* Co2Sn3Pb in Fmm2, at 8 GPa: r2SCAN meta-GGA atomic volume 17.5 Å^3/atom
* Pd2PtSe6 in C2/m, #12: r2SCAN+rVV10 atomic volume 22.3 Å^3/atom
* YMg5Rh2 in Immm: r2SCAN meta-GGA atomic volume 20.4 Å^3/atom
* MgLa2PbO6 in R-3, #148: GGA-PBEsol atomic volume 13.4 Å^3/atom
* C6H5FN2 in P-1, #2: PET-MAD-S 1.6+D3(BJ) (machine-learned potential) atomic volume 10.0 Å^3/atom
* MgPd6Ga8 in R-3: r2SCAN meta-GGA atomic volume 16.3 Å^3/atom
* Ta2.25Mo0.75B2 in P4/mbm, #127, configurationally random alloy: r2SCAN meta-GGA atomic volume 12.2 Å^3/atom
* BaMgCdAs2 in P3m1, #156: r2SCAN+rVV10 atomic volume 26.9 Å^3/atom
* Ni4Si in Cmmm: PET-OMat-S (machine-learned potential) atomic volume 11.7 Å^3/atom
* Mn2NiGe in I-4m2: r2SCAN meta-GGA atomic volume 12.9 Å^3/atom
* BaMoO4 in P21/m, #11: PET-OMAD-S (machine-learned potential) atomic volume 17.1 Å^3/atom [observed: BaMoO4 (I41/a): volume 16.67 Å³/atom (298 K, diffraction)]
* Pt2Zn3Al in Fd-3m, #227: r2SCAN meta-GGA atomic volume 15.3 Å^3/atom
* SrSnSe2 in Cm: r2SCAN+rVV10 atomic volume 29.4 Å^3/atom
* NaInHfF6 in P312, #149: PET-MAD-S 1.6 (machine-learned potential) atomic volume 18.4 Å^3/atom
* In4AlN2Sb3 in R3m, #160: r2SCAN meta-GGA atomic volume 25.3 Å^3/atom
* HfNiCu4 in F-43m, #216: r2SCAN meta-GGA atomic volume 12.8 Å^3/atom